Computed values

With HSE06 hybrid DFT, we obtain for wurtzite MgSe (P63mc) (-4.5% biaxial strain in the (10-10) plane, other dimensions held) a calculated band gap of 3.93 eV. In experiments on unstrained MgSe (zincblende, F-43m), the band gap is 4.0 eV.
With rMS-RPBEl, we obtain for YAP (yttrium orthoaluminate) a calculated band gap of 6.02 eV.
With DD-r²SCANH with spin-orbit coupling, we obtain for alpha-cesium antimony chloride (P321, no. 150) (lattice parameters and atomic positions from r2SCAN+rVV10) a calculated band gap of 3.58 eV. In experiments on it, the optical gap is 2.86 eV (single crystal, 295 K, UV-vis absorption edge).
With HSE06 hybrid DFT, we obtain for monoclinic Y3N2 (C2/m, no. 12) a calculated band gap of 0.00 eV.
Calculations on orthorhombic Sc6Ba5O14 (Cmc2_1, no. 36) with HSE06 hybrid DFT yield a calculated band gap of 5.06 eV.
With rVV10, we obtain for orthorhombic C4N6 (Cmce, no. 64) a calculated band gap of 1.29 eV.
With r2SCAN meta-GGA, we obtain for orthorhombic Al3Ag5 (Fmm2, no. 42) a calculated band gap of 0.00 eV.
Calculations on rhombohedral PdRhBa2 (R3m, no. 160) (uniaxially strained by +0.75% along [1-100]) with HISS+SOC yield a calculated band gap of 0.00 eV.
With HSE06 hybrid DFT, we obtain for orthorhombic potassium yttrium borohydride (Cmcm, no. 63) a calculated band gap of 7.32 eV.
With r2SCAN meta-GGA, we obtain for orthorhombic Ir2EuB2 (Fddd, no. 70) a calculated band gap of 0.00 eV.
With r²SCAN+rVV10, we obtain for monoclinic AlY6S3 (P2_1/m, no. 11) a calculated band gap of 0.00 eV.
Calculations on Ga7Se10 (R32) with r²SCAN+rVV10 yield a calculated band gap of 2.01 eV.
Calculations on orthorhombic CdTmCsTe3 (Cmcm, no. 63) with HSE06 hybrid DFT (remark: 4f levels left out) yield a calculated band gap of 2.20 eV. In experiments on it, the band gap is 2.01 eV (orthorhombic).
With sX-LDA, we obtain for monoclinic TaLiNa2SSe3 (Cm, no. 8) a calculated band gap of 3.15 eV.
Calculations on Cs2NaAlF6 (Fm-3m) with DFT-LDA yield a calculated band gap of 7.23 eV.
With r²SCAN+rVV10, we obtain for orthorhombic strontium indium sulfide (Pnma, no. 62) a calculated band gap of 1.97 eV.
With r2SCAN meta-GGA, we obtain for HfCo2Sn2 (Pmmn) a calculated band gap of 0.00 eV.
With rMS-RPBEl, we obtain for rhombohedral Al4In3P4Sb3 (R3m, no. 160) a calculated band gap of 0.00 eV.
With rMGGAC, we obtain for tetragonal HfRb4S4 (I-42m, no. 121) (P = 1 GPa) a calculated band gap of 3.48 eV.
With HSE06 hybrid DFT, we obtain for tetragonal Cs2SbCl6 (I4_1/amd, no. 141) a calculated band gap of 0.16 eV.
Calculations on cubic Rh4InLiO8 (F-43m, no. 216) with HSE06 hybrid DFT yield a calculated band gap of 2.35 eV.
Calculations on Fe7Ni2 (P-3m1) (+3.6% biaxial strain in the (0001) plane, other dimensions held) with HSE06 hybrid DFT yield a calculated band gap of 0.00 eV.
With r²SCAN+rVV10, we obtain for UZrS4 (C2/m) a calculated band gap of 0.00 eV.
With SCAN, we obtain for rhombohedral SrPbSbBr (R3m, no. 160) a calculated band gap of 1.15 eV.